| Crystal | Space group | System | Method | Remark | Result | lab value |
|---|---|---|---|---|---|---|
| Ba2 Ca4 S1 Se5 | C2 | - | evGW@r²SCAN | - | calculated bandgap 4.0 eV | - |
| Bi6 O20 P4 Sr1 | P-1 | H_i, under the most favorable growth conditions for the defect | r²SCAN with HSE06 band edges | - | charge-state +1 formation energy (EF at the VB maximum) -1.71 eV; charge-state -1 formation energy (EF at the VB maximum) 5.51 eV | - |
| F1 Mn1 Se3 V1 | R-3m | - | r²SCAN+rVV10 | - | crystallographic density Dx 5.35 g/cc; energy above the convex hull of competing phases 74 meV/atom; cohesion energy 4.18 eV/atom; density of states at the Fermi energy 0.26 per eV per atom | - |
| Mg on an AlAs(001) substrate | - | - | r²SCAN with HSE06 band edges | this method failed a lab check: a barrier's change between two contacts on one III–V crystal; this method failed a lab check: a barrier's change between two nitrides or other such compounds on Si or Ge | n-type Schottky barrier 0.764 eV; p-type Schottky barrier 1.23 eV | - |
| amorphous Ti55La21Hf14Si10 oxide | - | - | DFT-r2SCAN | a learned potential made the glass | total dielectric constant (electronic + ionic) 23.020 | - |
| Pm-3m TmTl(100) on C2/c BiVO4(010) | - | - | r²SCAN+rVV10 with HSE06 band edges | this method failed a lab check: a barrier's change between two metals on one substrate; 4f levels left out | p-type Schottky barrier 2.93 eV | - |
| Ba1 Cl4 Hg1 Mn1 | P21/m | - | r²SCAN+U+rVV10 | - | magnetic moment per atom 0.0 μ_B/atom | - |
| CaPdAg | Imma | - | DFT-r2SCAN | - | absolute value of eQV_zz/h at the palladium nucleus 175 MHz; highest NQR transition frequency for Pd 52.3 MHz; zz component of the Ag electric-field-gradient tensor in its principal axis system -12.5 ×10²¹ V/m²; silver electric field gradient (EFG) asymmetry parameter 0.26 | - |
| FeCrO2F2 | Pmm2 | - | r²SCAN+U+rVV10 | - | F 2p electron count per atom (filled states) 5.6; DOS-weighted average of E − E_VBM over occupied F 2p states -4.36 eV | - |
| AlB2-type yttrium disilicide | - | - | SCAN | - | mean atomic volume 19 Å³ per atom | volume = 17.53 Å³/atom (diffraction) |
| Co1 Cu1 | Amm2 | - | PET-OMat-S (machine-learned potential) | without LO-TO splitting | ω_max(Γ) 267 cm^-1 | - |
| Cu2 O2 Sr1 | I41/amd | Sr_i | DFT-HSE06 | further charges may be stable | double donor level (2+/1+) above Ev 2.66 eV; double donor level (2+/1+) below Ec 0.53 eV; donor level (1+/0) above Ev 2.82 eV; donor level (1+/0) below Ec 0.37 eV | - |
| Co1 P2 Sc3 | Pnma | - | DFT-r2SCAN | - | magnetic moment per atom 0.0 μ_B/atom | - |
| CuInTe2 (copper indium ditelluride) | I-42d | - | r²SCAN+rVV10 | - | closest Cu–Te contact distance 2.57 Å; closest In–Te contact distance 2.81 Å | - |
| Bi2Te3/BiTeCl vdW heterojunction | - | - | r²SCAN+rVV10 | unreliable, as it has next to no gap | adhesion energy 10.57 meV/Å²; d_interlayer 3.438 Å | - |
| U3Si2C2 | I4/mmm | - | DFT-r2SCAN | - | zz component of the Si electric-field-gradient tensor in its principal axis system 1.02 ×10²¹ V/m²; silicon electric field gradient (EFG) asymmetry parameter 0.55; zz component of the C electric-field-gradient tensor in its principal axis system 0.26 ×10²¹ V/m²; carbon electric field gradient (EFG) asymmetry parameter 0.91 | - |